| Compound | Method | Spin moment of Fe [μB] | Spin moment of Pt [μB] | measured |
|---|---|---|---|---|
| L12-ordered PtFe3 | LDA | 1.54 | 0.05 | ordered moment 2.7 μB (for Fe), ordered moment 0.5 μB (ordered fcc, for Pt) |